Simulation summary

Within r²SCAN+U, TiFeBiSrO6 (R3, no. 146) is found to have a bulk modulus of 122 GPa.
Cr2BaAsO10 (P-1, no. 2) was studied in r²SCAN, where its bulk modulus equals 36 GPa.
Measurements on FeAsS (P21/c) find a bulk modulus of 123 GPa (powder, synchrotron X-ray diffraction in a diamond anvil cell to 28.2 GPa). Within r²SCAN, arsenopyrite FeAsS is found to have a bulk modulus of 152 GPa.
Within r²SCAN, YSc2MgPt4 intermetallic (R-3m, no. 166) is found to have a bulk modulus of 115 GPa.
Within PET-OMAD-S (machine-learned potential), Ta4VGe3 (tantalum vanadium germanide) (I4/mcm, no. 140) is found to have a bulk modulus of 196 GPa.
SrPH (R3m) was studied in PBEsol+D3, where its bulk modulus equals 43 GPa.
BiSc6As2Se3 (C2/m, no. 12) was studied in r²SCAN, where its bulk modulus equals 80 GPa.
Within r²SCAN, WBe22 intermetallic (Fd-3m, no. 227) is found to have a bulk modulus of 137 GPa.
CdRb2SiTe4 (I-42m, no. 121) was studied in r²SCAN+rVV10, where its bulk modulus equals 21 GPa.
Within r²SCAN, Fe13Rh3 intermetallic (P4/mmm, no. 123) is found to have a bulk modulus of 197 GPa.
Sr3Ta2O7 (strontium tantalum oxide) (I4/mmm, no. 139) was studied in GGA-PBEsol, where its bulk modulus equals 163 GPa.
Within r²SCAN, Co2GaGe (cobalt gallium germanide) (P-6m2, no. 187) is found to have a bulk modulus of 158 GPa.
Within r²SCAN, Y2CuS4 (yttrium copper sulfide) (P2_1/c, no. 14) is found to have a bulk modulus of 66 GPa.
Ca2ScHfSb4 (calcium scandium hafnium antimonide) (P2/m, no. 10) was studied in r²SCAN+rVV10, where its bulk modulus equals 58 GPa.
Within r²SCAN, FePt2Cu intermetallic (I4/mmm, no. 139) is found to have a bulk modulus of 221 GPa.
Within PET-MAD-S 1.6 (machine-learned potential), ordered KMgP0.5Sb0.5 (P4mm, no. 99) is found to have a bulk modulus of 28 GPa.
Experiment gives BiVO3 (Pm-3m) a bulk modulus of 165 GPa (synchrotron powder XRD on decompression in a diamond anvil cell). BiVO3 (bismuth vanadium oxide) (R3c, no. 161) was studied in r²SCAN, where its bulk modulus equals 125 GPa.
Ir2Au5 intermetallic (C2/m, no. 12) was studied in PET-OMAD-S (machine-learned potential), where its bulk modulus equals 203 GPa.
SrSnZr2O6 (strontium tin zirconium oxide) (R3, no. 146) was studied in MACE-MPA-0 (machine-learned potential), where its bulk modulus equals 63 GPa.
Within GFN1-xTB (tight binding), PbSi5C2 (Amm2, no. 38) is found to have a bulk modulus of 108 GPa.
Within r²SCAN, IrSiP (Pmn2_1, no. 31) is found to have a bulk modulus of 202 GPa.
MgVO2 (I41/amd) was studied in r²SCAN, where its bulk modulus equals 181 GPa.
Within PET-MAD-S 1.6 (machine-learned potential), Al2In4PSb5 (P3m1, no. 156) is found to have a bulk modulus of 48 GPa.
Within PET-MAD-S 1.6 (machine-learned potential), AlIn3NSb3 (Amm2, no. 38) is found to have a bulk modulus of 53 GPa.